r2SCAN+rVV10 predicts that PdSn3 in Cmce has a cell volume per atom of 22.6 Å3/atom. When it is measured, the volume is 22.60 Å³/atom (diffraction).
r²SCAN predicts that Ra3Ga2N4 in Pnna has a high-frequency dielectric constant ε∞ of 6.61, a wavenumber of the lowest optical phonon at the Γ point of 22 cm⁻¹ and a highest phonon frequency at Γ with the non-analytical term correction of 598 cm⁻¹.